compound	symmetry	system	theory	remark	result	expt.
layered hexagonal MgMoN₂	-	at 12 GPa	r²SCAN	-	lattice constant a 2.874 Å; lattice constant c 10.36 Å; density 6.648 g/cm³; mean distance to the nearest neighbour 2.102 Å; shortest distance from Mo to its first shell of neighbours 2.099 Å; longest distance from Mo to its first shell of neighbours 2.099 Å	MgMoN2 (P63/mmc) at ambient pressure: a = 2.911, c = 10.55 Å (298 K, diffraction)
alpha-lithium nitridoborate	-	-	r²SCAN	-	field gradient Vzz (B) -3.58 ×10²¹ V/m²; field gradient's asymmetry (B) 0.04; quadrupole coupling size (B) 3.52 MHz; highest NQR line (B) 1.76 MHz; field gradient Vzz (N) 0.86 ×10²¹ V/m²; field gradient's asymmetry (N) 0.53	-
BeI2	I41/acd	-	GGA-PBE	it relaxed far from the starting structure	lattice constant a 13.243 Å; lattice constant c 21.244 Å	a = 12.19, c = 21.325 Å (diffraction)
NbTa₂Zn	P2₁/m, #11	-	r²SCAN	-	quadrupole coupling size (Zn) 7.08 MHz; highest NQR line (Zn) 1.89 MHz	-
AlGeW	I4mm, #107	-	r²SCAN	-	permittivity at 633 nm (ε1) 8.6; permittivity at 633 nm (ε2) 11	-
Zn₃Zr₂	P4/mbm, #127	-	DFT-LDA	-	density of states within about 0.4 eV of the Fermi level 0.523 states/eV per atom	-
Mo10Si6C	P-31m	-	PET-OMat-S (machine-learned potential)	-	energy of formation -0.33 eV/atom	-
FO₂SeTl	P2₁/m, #11	same cell size and shape as KSeO₂F	GGA-PBEsol	-	mean electron mass 0.70 m_e	-
Ba₂FN	P3̄m1, #164	-	r²SCAN	-	field gradient Vzz (Ba) -6.07 ×10²¹ V/m²; field gradient's asymmetry (Ba) 0.00; quadrupole coupling size (Ba) 34.7 MHz; highest NQR line (Ba) 17.3 MHz; field gradient Vzz (N) 0.46 ×10²¹ V/m²; field gradient's asymmetry (N) 0.00	-
Sr8O7	P4/mmm	-	r2SCAN+rVV10	-	volume 18.6 Å³/atom	-
Ba2MgFe2B2P4O18	P1	-	r2SCAN+U	-	elastic constant (C11) 126 GPa; elastic constant (C12) 70.4 GPa; elastic constant (C13) 70.2 GPa; elastic constant (C22) 182 GPa; elastic constant (C23) 70.8 GPa; elastic constant (C33) 152 GPa	-
AgIrMg₂	P4/mmm, #123	-	r²SCAN	-	unscreened plasma energy of free electrons 6.24 eV; least unscreened plasma energy over polarisations 3.68 eV; lowest plasmon 13.90 eV; plasmonic quality −ε1/ε2 at 633 nm 0.41; sunlight absorbed by an opaque piece 34 %; daylight through a 10 nm film 31 %	-
C4Cl3CoO4Si	R3	-	r2SCAN+D3(BJ)	-	bulk modulus 9 GPa	-
RhS₄	P2₁/c, #14	-	r2SCAN+rVV10	-	mean Bader basin volume (Rh) 13.9 Å³; mean Bader basin volume (S) 20.5 Å³	-
Ag₃Mg₉Y	C2/m, #12	-	phonons alone in r2SCAN, at 300 K	-	mean free path of electrons at 300 K 9.2 nm	-
F₉MoOSb	P2₁/c, #14	-	r2SCAN+rVV10	-	mean Bader basin volume (Mo) 8.8 Å³; mean Bader basin volume (Sb) 8.2 Å³; mean Bader basin volume (O) 16.7 Å³; mean Bader basin volume (F) 14.8 Å³	-